Within r2SCAN, Ga5 Hf1 Ru1 (P4/mmm) is found to have an electrical resistivity at 300 K of 24.1 μΩ cm.

Al5 Cu1 (P-3m1) (cell parameters taken from AgAl5) was studied in r2SCAN, where its electrical resistivity at 300 K equals 7.5 μΩ cm.

Within r2SCAN, Al3 Ir1 Ni1 Ru1 (P3m1) is found to have an electrical resistivity at 300 K of 8.7 μΩ cm.

Within PBEsol, Ga3 Ru2 Sr1 (P6/mmm) (cell parameters taken from CaRu2Ga3) is found to have an electrical resistivity at 300 K of 47.8 μΩ cm.

Ti5S4 (I4/m) was studied in r2SCAN, where its electrical resistivity at 300 K equals 130.0 μΩ cm.

Nb4MoC2N3 (P-6m2) was studied in r2SCAN, where its electrical resistivity at 300 K equals 28.6 μΩ cm.

Within r2SCAN, In1 Pd2 Zr1 (P63/mmc) is found to have an electrical resistivity at 300 K of 24.5 μΩ cm.

Within r2SCAN, ThIrSi3 (I4mm) is found to have an electrical resistivity at 300 K of 41.0 μΩ cm.

Within r2SCAN, NbTiN2 (Pmc21) (on the lattice of NbMoN2) is found to have an electrical resistivity at 300 K of 55.0 μΩ cm.

Within PBEsol, rhombohedral CaC6 is found to have an electrical resistivity at 300 K of 18.5 μΩ cm. As measured, CaC6 (R-3m) has a resistivity of 46 μΩ cm (in the basal plane, 300 K, dc four-probe).

Within r2SCAN, Zr5CN4 (R-3m) is found to have an electrical resistivity at 300 K of 17.0 μΩ cm.

BaSrAuAg (F-43m) was studied in PBEsol, where its electrical resistivity at 300 K equals 24.6 μΩ cm.

rock-salt ScBi was studied in PBEsol + spin-orbit coupling, where its electrical resistivity at 300 K equals 22.0 μΩ cm.

B2 Co1 W2 (Immm) was studied in PBEsol + spin-orbit coupling, where its electrical resistivity at 300 K equals 20.0 μΩ cm.

Ga3 Pt2 Ru1 Sc3 (P-62m) was studied in PBEsol + spin-orbit coupling, where its electrical resistivity at 300 K equals 73.0 μΩ cm.

As1 C1 Zr2 (P63/mmc) was studied in PBEsol, where its electrical resistivity at 300 K equals 57.5 μΩ cm.

Ca2 Cu1 Pt3 Si4 (P-4m2) was studied in r2SCAN, where its electrical resistivity at 300 K equals 28.0 μΩ cm.

Al1 Ca1 Si2 Y1 (Pnma) was studied in r2SCAN, where its electrical resistivity at 300 K equals 29.1 μΩ cm.

Within r2SCAN, C2 Mo1 Si2 Ta3 (P3m1) is found to have an electrical resistivity at 300 K of 32.2 μΩ cm.

Within PBEsol + spin-orbit coupling, La1 Os2 Si2 (I4/mmm) is found to have an electrical resistivity at 300 K of 21.0 μΩ cm.

Within PBEsol + spin-orbit coupling, Ga1 Rh1 Th1 (P-62m) is found to have an electrical resistivity at 300 K of 45.0 μΩ cm.

Within r2SCAN, AlB2-type VB2 (P6/mmm) is found to have an electrical resistivity at 300 K of 8.1 μΩ cm. In experiments on it, the resistivity is 13 μΩ cm (295 K, handbook value).

Within r2SCAN, B6 Nb1 Sc1 Ti1 (P6mm) is found to have an electrical resistivity at 300 K of 14.1 μΩ cm.

Within r2SCAN, CaNb2Ru3 (P4/mmm) is found to have an electrical resistivity at 300 K of 33.0 μΩ cm.